DFT results

triclinic Ti2ON2 (P1)
functional: HSE
theoretical minimum direct band gap: 2.09 eV
theoretical band gap with SOC: 2.03 eV

pyrochlore lanthanum hafnate
functional: HSE
theoretical minimum direct band gap: 5.99 eV
theoretical band gap with SOC: 5.90 eV
theoretical minimum direct band gap with spin-orbit coupling: 5.90 eV
experiment: La2Hf2O7 (Fd-3m): band gap = 5.6 eV (film, photoconductivity)

SrCuGaF6 (C2)
functional: r²SCAN
theoretical minimum direct band gap: 1.36 eV

tetragonal BaMgBiF (P4/nmm)
functional: HSE
theoretical minimum direct band gap: 1.50 eV
theoretical band gap with SOC: 0.89 eV
theoretical minimum direct band gap with spin-orbit coupling: 0.89 eV
experiment: band gap = 0.9 eV (LaOAgS-type (1111) tetragonal, powder, diffuse reflectance)

triclinic FeSeCl7 (P1)
functional: HSE
theoretical minimum direct band gap: 3.48 eV

monoclinic BiCdO2F (P21/m)
functional: HSE
theoretical minimum direct band gap: 3.96 eV
theoretical band gap with SOC: 3.78 eV
theoretical minimum direct band gap with spin-orbit coupling: 3.84 eV

triclinic C14H18Br2N2 (P1)
functional: r²SCAN+rVV10
theoretical minimum direct band gap: 2.53 eV

tetragonal CsKNp2O7 (P4/mmm)
functional: HSE
theoretical minimum direct band gap: 3.20 eV

monoclinic SrAgZnF6 (C2/c)
functional: HSE
theoretical minimum direct band gap: 2.96 eV

AgPuTiS4 (Imma)
functional: HSE
theoretical minimum direct band gap: 0.14 eV

orthorhombic Ba3P3O10Cl (Pca21)
functional: HSE
theoretical minimum direct band gap: 7.02 eV

trigonal LuSi3O (P-3m1)
functional: HSE
theoretical minimum direct band gap: 2.02 eV